Simulation summary

In experiments on Fe3Sn (P63/mmc), the magnetic anisotropy constant is -1.23 MJ/m³ (at 2 K, by magnetometry, on a single crystal) and the saturation magnetisation is 1.48 T (300 K). When hexagonal Fe3Sn is calculated with r²SCAN + SOC, the magnetic anisotropy constant K is 1.15 MJ/m³, the magnetocrystalline anisotropy (MCA) is 0.14 meV per magnetic atom, the μ₀H_a is 1.8 T, the magnetic hardness parameter κ is 0.73, the theoretical (BH)_max is 539 kJ/m³ and the spin contribution to the magnetization is 1.65 T.

We ran r²SCAN + SOC on orthorhombic Nb3Mo2Fe (space group Cmmm) and found that its magnetic anisotropy constant K is 0.18 MJ/m³, its magnetocrystalline anisotropy (MCA) is 0.11 meV per magnetic atom and its spin contribution to the magnetization is 0.16 T.

When tetragonal ScMn2B2 (space group I4/mmm) is calculated with r²SCAN + SOC, the magnetic anisotropy constant K is 0.49 MJ/m³ and the magnetocrystalline anisotropy (MCA) is 0.084 meV per magnetic atom.

When orthorhombic ScFeRu (space group Imma) is calculated with r²SCAN + SOC, the magnetic anisotropy constant K is 1.38 MJ/m³, the magnetocrystalline anisotropy (MCA) is 0.40 meV per magnetic atom, the μ₀H_a is 5.5 T, the magnetic hardness parameter κ is 2.09, the theoretical (BH)_max is 79 kJ/m³ and the spin contribution to the magnetization is 0.63 T.